Calculated properties

Calculations on HfZrNi4Si4 [Cmmm] with LDA yield a volume per atom of 13.0 Å3/atom.

Calculations on Zr3Hg [Pm-3m] with r²SCAN yield a volume per atom of 21.7 Å3/atom. As measured, Zr3Hg (Pm-3n) has a volume of 21.48 Å³/atom (diffraction).

Calculations on Li3Ti4O9 [C2/m] with r²SCAN yield a crystal density of 3.75 g/cm^3, a decomposition energy ΔEd (compound minus competing phases) of 19 meV/atom, a cohesive energy Ec of 6.09 eV per atom and an electronic density of states at the Fermi level N(EF) of 0.17 per eV per atom.

Calculations on La2Cu2Ag [P4/mbm] with PBE yield a crystal density of 7.18 g/cm^3, a decomposition energy ΔEd (compound minus competing phases) of 23 meV/atom, a cohesive energy Ec of 3.82 eV per atom and an electronic density of states at the Fermi level N(EF) of 0.82 per eV per atom.

With r2SCAN+rVV10, we obtain for KGeBr3 [R-3] a formation energy per atom of -1.12 eV per atom.

Calculations on FePO4 [I-4] with r2SCAN+U yield a highest magnetic moment on any atom of 3.86 Bohr magnetons, a Js of 0.00 T and a lowest energy among non-FM spin configurations, referenced to FM of -14.8 meV per magnetic atom. When FePO4 (Pnma) is measured, the ordered moment is 4.15 μB (for Fe, at 2 K, by neutron diffraction, on a powder).

With Boltzmann equation in PET-MAD, on a structure that the potential relaxed and DFT didn't, we obtain for RbLiPtF6 [P-31c] (temperature: 300) a directionally averaged lattice contribution to the thermal conductivity at room temperature (MLFF + BTE) of 1.12 W/m-K, a maximum directional lattice thermal conductivity κ_lat at room temperature (BTE with MLIP force constants) of 1.26 W/m-K, a lowest directional lattice thermal conductivity at room temperature from the Boltzmann transport equation with a machine-learning interatomic potential of 0.83 W/m-K, a ratio of κL along the most conductive direction to that along the least conductive at room temperature (Boltzmann transport, ML interatomic potential) of 1.52, a mean phonon thermal conductivity κph at room temperature for isotopically pure material (Boltzmann transport, machine-learned force field) of 1.12 W/m-K and a mean ratio of phonon linewidth to phonon frequency at room temperature from the Boltzmann equation with MLIP force constants of 6.9 %.

With PBEsol, we obtain for CaNi2Si2 [I4/mmm] a bulk modulus B of 115 GPa.

With PBEsol, we obtain for CrC2 [P6222] a crystal density of 6.041 g/cm^3, a mean nearest-neighbor separation of 1.978 Å, a lattice constant a of 3.791 Å, a lattice constant c of 5.038 Å and an average distance from the C site to its 10 nearest neighbors of 2.112 Å.

With r²SCAN, we obtain for GdCoIr2B2 [P6222] (remark: the magnetic order is undecided) a highest magnetic moment on any atom of 7.10 Bohr magnetons, a Js of 0.95 T, a magnitude of the spin polarisation P at the Fermi energy of 12 % and a lowest energy among non-FM spin configurations, referenced to FM of -15 meV per magnetic atom.

With PET-OMAD, anharmonic (SCPH), static frequency at 300 K, on a structure that the potential relaxed and DFT didn't, we obtain for BaAuSnBi [Cmcm] (temperature: 300) a static SCPH frequency of the lowest zone-center optical mode at room temperature using an MLIP of 26 cm⁻¹.

Calculations on YbNi2Si2 [I4/mmm] with r²SCAN (remark: the magnetic order is undecided) yield a highest magnetic moment on any atom of 0.32 Bohr magnetons, a Js of 0.00 T, a magnitude of the spin polarisation P at the Fermi energy of 0.0 % and a lowest energy among non-FM spin configurations, referenced to FM of -1 meV per magnetic atom.